With r2SCAN, we obtain for Sc4Rh2Pd3 (P-3m1) a bare conduction-electron plasma energy Ep of 4.03 eV, a minimum unscreened plasma energy over polarizations of 3.71 eV, a lowest-energy plasmon of 10.37 eV, a −ε′/ε″ (633 nm) of 0.17, a total solar absorptance of an opaque surface of 42 % and a luminous transmittance T_lum for a 10 nm thin film of 36 %.

With r²SCAN+rVV10, we obtain for HfSnTe4 (Cmc2_1) a depth of the monolayer conduction band minimum below the vacuum level of 3.92 eV, a vertical distance between the top and bottom atoms of a layer of 7.54 Å, a bulk interlayer spacing of 8.20 Å and a nearest atom-pair distance across the interlayer gap of 3.87 Å.

When CrB2 (P6/mmm) is measured, the volume is 7.82 Å³/atom (diffraction). Calculations on AlB2-type CrB2 (P6/mmm) with PBEsol yield an average volume per atom of 7.4 A^3/atom.

Calculations on Sb2AsS2 (C2/m) (at p = 2 GPa) with rVV10 yield a min. optical phonon freq. at Γ (imag. as negative) of 33.47 1/cm.

With r2SCAN, we obtain for La2Rh4SnP3 (P-4m2) a N(EF) including spin-orbit coupling of 0.68 per eV per atom.

Calculations on SrMg3Ga (P2_1/m) with r2SCAN yield an elastic stiffness constant C44 of 38.5 GPa, an elastic stiffness constant C55 of 18.5 GPa, an elastic stiffness constant C66 of 29.9 GPa, an elastic stiffness constant C15 of 2.6 GPa, an elastic stiffness constant C25 of -0.4 GPa and an elastic stiffness constant C35 of -4.6 GPa.

Calculations on YScGa2 (Amm2) with PBEsol yield a bulk modulus K of 77 GPa.

Calculations on interstitial H in orthorhombic BaSi2 (Pnma) (in the growth that favours it most) with r²SCAN with HSE06 band edges (remark: further charges may be stable) yield a formation energy at the VBM for charge state +1 of 0.52 eV and a formation energy at the VBM for charge state -1 of 2.14 eV.